Calculated properties

the tetragonal CuAlSe2(110)/cubic Si(110) interface was studied in r2SCAN+rVV10, where its work of separation (WoS) equals 1.95 J/m^2 and its closest approach of atoms across the junction equals 2.23 Å.
Within r2SCAN+rVV10, the hexagonal NiSb(10-11)/orthorhombic Zn2SnO4(001) [spinel (100)] interface is found to have a d_min (film–substrate) of 1.91 Å and an interface dipole of 0.18 eV.
SnMg5Li3As3 in R3m was studied in r2SCAN shifted to the HSE06 gap, where its computed excess of the optical onset over the energy gap equals 1.57 eV, its optical absorption edge at 10 μm⁻¹ (direct transitions only) equals 2.65 eV, its direct optical absorption coefficient α at λ = 589 nm equals 3.5 per μm and its ideal solar cell efficiency η (thickness L = 0.5 μm, direct absorption) equals 1.3 %.
Within r2SCAN meta-GGA, Bi3AgS6 in P-1 ([010] axis strained uniaxially by +1.6%) is found to have an atomic volume of 24.8 Å³/atom.
Within r2SCAN meta-GGA, GaHfRu2 in P4/mmm is found to have a 4p-projected electron count per Ga site in the occupied bands of 2.2 and a mean energy of the filled gallium 4p states measured from the Fermi level of -3.27 eV.
Within r2SCAN+rVV10 shifted to the HSE06 gap, BiAc3Rb4S8 in R-3m is found to have an optical absorption edge at 1 μm⁻¹ (direct transitions only) of 3.60 eV, a computed excess of the optical onset over the energy gap of 0.13 eV, an optical absorption edge at 10 μm⁻¹ (direct transitions only) of 3.81 eV, a direct optical absorption coefficient α at λ = 589 nm of 0.00 per μm and an ideal solar cell efficiency η (thickness L = 0.5 μm, direct absorption) of 0.8 %.
Experimentally, SnFeAg2S4 (I-42m) has a volume of 22.57 Å³/atom (diffraction). SnFeAg2S4 in Fmm2 was studied in DFT (PBEsol), where its atomic volume equals 21.8 Å³/atom.
Within r2SCAN meta-GGA, SnGeO4 in Cmmm is found to have a 11 component of the elastic stiffness tensor in Voigt notation of 477 GPa, a 12 component of the elastic stiffness tensor in Voigt notation of 8.3 GPa, a 13 component of the elastic stiffness tensor in Voigt notation of 211 GPa, a 22 component of the elastic stiffness tensor in Voigt notation of 472 GPa, a 23 component of the elastic stiffness tensor in Voigt notation of 117 GPa and a 33 component of the elastic stiffness tensor in Voigt notation of 478 GPa.